First-principles data

Q: What does HSE give for MoTaBa2N5 (Cmc21)?
A: The calculated direct band gap is 2.66 eV, the calculated Eg (with SOC) is 2.35 eV and the calculated min. direct gap (incl. SOC) is 2.61 eV.

Task: estimate the r²SCAN result for TlSrAlF6 (Imma).
Answer: calculated direct band gap 5.83 eV and calculated Eg (with SOC) 5.40 eV

Q: What does HSE give for OsLi6O6 (R-3)?
A: The calculated direct band gap is 1.47 eV.

Task: estimate the HSE result for SnTl2I4 (Cmmm).
Answer: calculated direct band gap 2.45 eV, calculated Eg (with SOC) 2.05 eV and calculated min. direct gap (incl. SOC) 2.22 eV

Q: What does HSE give for La7VO7Se5 (Cmcm)?
A: The calculated direct band gap is 2.35 eV.

Task: estimate the HSE result for Be2BaCl6 (C2/c).
Answer: calculated direct band gap 6.31 eV and calculated Eg (with SOC) 6.23 eV

Task: estimate the r²SCAN result for ZnSr2O3 (Immm).
Answer: calculated direct band gap 1.49 eV

Q: What does HSE give for Sr2GeF8 (C2/m)?
A: The calculated direct band gap is 7.71 eV and the calculated Eg (with SOC) is 7.71 eV.

Q: What does HSE give for In2Ca2S5 (P-3m1)?
A: The calculated direct band gap is 1.67 eV.

Q: What does HSE give for Cs2CdCr4O14·2H2O (P-1)?
A: The calculated direct band gap is 4.20 eV and the calculated Eg (with SOC) is 4.18 eV.

Task: estimate the HSE result for PtS2 (R-3m).
Answer: calculated direct band gap 2.01 eV, calculated Eg (with SOC) 1.81 eV and calculated min. direct gap (incl. SOC) 2.06 eV
In experiments on PtS2 (P-3m1), the band gap is 0.7 eV (powder, quoted from Hulliger).

Q: What does r²SCAN give for V2CaBa2O8 (R-3m)?
A: The calculated direct band gap is 4.33 eV.